First-principles data

LDA run on rock-salt TiN (Fm-3m), (110) surface, 7.5 Å film finished: work function = 3.35 eV; vs lab value: TiN (Fm-3m): work function = 3.74 eV (approximate value)
PBEsol run on Ca₂CuO₂Br₂, atomically thin sheet, +1.6% biaxial strain in its plane finished: work function = 5.61 eV
PBEsol run on BiSb3Se2Te4, Ge substituting for Sb (site 1 of 3) in a sheet, 1 in 6 finished: work function = 5.08 eV
rev-vdW-DF2 run on C (R-3m), sheet, 2 layers (remark: doubtful) finished: work function = 4.44 eV; vs lab value: C (graphene, P63/mmc): work function = 4.34 eV (monolayer, film)
r2SCAN run on C15 HfW2 (Fd-3m), (111) surface finished: work function = 3.08 eV
LDA run on rock-salt TiC (Fm-3m), (110) surface, 6.1 Å film finished: work function = 3.98 eV; vs lab value: work function = 3.7 eV ((110) face)
r²SCAN+rVV10 run on ZrCu₂Zn(2 2 1) surface (Fm3̄m, No. 225) finished: work function = 3.60 eV
PBE run on GaS, neutral Ga vacancy in a sheet, 36-atom cell (remark: doubtful) finished: work function = 6.31 eV